DFT results

| Crystal | Symmetry | Case | Functional | Remark | Result | expt. |
|---|---|---|---|---|---|---|
| orthorhombic MgSb3 | Pmm2, #25 | - | r2SCAN+rVV10 | - | states at Fermi level with spin-orbit coupling 0.30 per eV per atom | - |
| rhombohedral InSe(0001) with a rhombohedral CuAlO2(01-12) overlayer | - | - | r2SCAN+rVV10 with HSE06 band edges | - | valence offset (film less substrate) -0.32 eV; conduction offset (film less substrate) 2.05 eV | - |
| cubic Cl6TeTl2 | Fm-3m, #225 | - | r2SCAN+rVV10 | - | field gradient Vzz (Tl) 0.00 ×10²¹ V/m²; field gradient Vzz (Te) 0.00 ×10²¹ V/m²; field gradient Vzz (Cl) 14.2 ×10²¹ V/m²; field gradient's asymmetry (Cl) 0.00; quadrupole coupling size (Cl) 28.0 MHz; highest NQR line (Cl) 14.0 MHz | - |
| monoclinic Ba3Se9Ta2 | P21/c, #14 | - | revPBE+D3 | - | theoretical band gap 1.10 eV | band gap = 1.6 eV (monoclinic Ba3TM2Se9 type, powder, 298 K, UV-vis diffuse reflectance) |
| AgCo3(HPO4)2(PO4) | C2/c | - | r2SCAN+U | - | Curie Weiss temperature 2.6 K | - |
| tetragonal Al2CaTe4 | P4/nbm, #125 | n-type conduction | HSE06+SOC | - | highest power factor over relaxation time (with a coefficient of at least 100 microvolt per K, 300 K) 2.7 ×10¹⁰ W/(m K² s) | - |
| tetragonal HInO3Sr2 | I4mm, #107 | - | MACE-MPA-0 (machine-learned potential) | - | volume 16.2 Å³/atom | - |
| SrAg | Pnma | (101) surface, ending in Ag over 3 Sr | r²SCAN | - | outer atoms move out from slab middle (Ag) -0.24 Å | - |
| PdInO2 | R-3m | - | SevenNet-0 (machine-learned potential) | - | bulk modulus 128 GPa | - |
| monoclinic Co4MnSn6 | Cm, #8 | - | r²SCAN | - | formation energy 0.08 eV/atom | - |
| kesterite-type copper zinc germanium selenide | - | - | HSE06 | - | mean electron effective mass 0.12 m_e | - |
| VFe2C | Pna21 | - | r2SCAN+rVV10 | doubtful | volume 9.9 Å³/atom | - |
| triclinic C13H14O3 | P-1, #2 | - | r2SCAN+rVV10 | - | formation energy -0.22 eV/atom | - |
| tetragonal Ga2SnTa5 | I4/mcm, #140 | - | r²SCAN | - | states at the Fermi level 0.44 per eV per atom | - |
| (1 1 0)-oriented tetragonal Au4Cr surface | I4/m, #87 | Au-terminated, with Au and Cr beneath | r²SCAN | - | tensile surface stress averaged over directions 1.4 N/m | - |
| tetragonal Bi4HfNi4Zr2 | I-42m, #121 | - | r²SCAN | - | mean Bader charge (Hf) 1.57 e; mean Bader charge (Zr) 1.51 e; mean Bader charge (Ni) -0.75 e; mean Bader charge (Bi) -0.40 e | - |
| monoclinic Ag2CdS4Sn | Pc, #7 | Sn-on-Cd antisite defect (Sn(Cd)) | r2SCAN+rVV10 with HSE06 band edges | further charges may be stable | zero phonon line (hole capture at charge +1) 0.80 eV; relaxation energy (hole capture at charge +1) 0.56 eV; mean phonon energy (hole capture at charge +1) 28 meV; lower bound on the Huang Rhys factor (hole capture at charge +1) 19.8; classical barrier to nonradiative capture (hole capture at charge +1) 0.03 eV | - |
| In3GaAlP5 | Cm | - | r²SCAN | - | lowest optical phonon at the zone centre (negative if imaginary) 65.22 cm⁻¹; mean electronic relative permittivity 9.088; long-wavelength refractive index (mean over directions) 3.015 | - |
| Co5Ir | C2/m | - | r²SCAN | - | density 11.57 g/cm³; cohesive energy 5.11 eV/atom; states at Fermi level 0.72 per eV per atom | - |
| monoclinic MnPt2Se6 | C2/m, #12 | - | r2SCAN+rVV10 | - | shear modulus 20 GPa; Young's modulus 52 GPa | - |
| (1 0 0)-oriented tetragonal CdCuF4 surface | I4/mcm, #140 | terminated by 2 F, with CuCd beneath, from the bulk band edges | HSE06 | - | surface ionization energy 10.05 eV | - |
| monoclinic C20H17N3 | P21, #4 | - | HSE06 | - | theoretical least direct gap 2.28 eV; theoretical band gap with spin-orbit coupling 2.27 eV | - |
| monoclinic AgMnTe4 | C2/m, #12 | - | r2SCAN+SOC | - | spin magnetisation 0.26 T | - |
| rhombohedral Cu2InO4 | R-3m, #166 | - | r²SCAN | - | formation energy -1.05 eV/atom | - |
| SnSiO4 | Cmmm | - | LDA | - | theoretical smallest direct gap 2.145 eV | - |
| monoclinic P5Rb3S18Zr2 | Cc, #9 | - | HSE06 | - | theoretical band gap 2.90 eV | - |
| orthorhombic O4TaV | Pmc21, #26 | - | MACE-MPA-0 (machine-learned potential) | - | volume 12.8 Å³/atom | - |
| orthorhombic Co2GaSm2 | Immm, #71 | - | r²SCAN | 4f moments left out | largest atomic moment 1.54 μB; magnetisation 0.29 T; size of the spin polarisation at Fermi level 6 %; lead of parallel spins over the best other order 35 meV per magnetic atom | - |
| cubic FeGaMnNi | F-43m, #216 | - | PBEsol+SOC | - | theoretical band gap 0.00 eV | - |
| orthorhombic AuPd4 | Immm, #71 | - | r²SCAN | - | sizes of spin moments (with spin-orbit coupling, Pd) 0.30 μB; net spin moment (with spin-orbit coupling) 1.20 μB per formula unit | - |
| orthorhombic vanadium dioxide | Pmma, #51 | - | HSE06 | - | volume 9.7 Å³/atom | VO2 (P21/c): volume = 9.84 Å³/atom (diffraction) |
| tetragonal Ca2Rh5Si2Ti | P4/mbm, #127 | - | r²SCAN | - | quadrupole coupling size (Ti) 4.27 MHz; highest NQR line (Ti) 0.914 MHz; field gradient Vzz (Si) -0.40 ×10²¹ V/m²; field gradient's asymmetry (Si) 0.44 | - |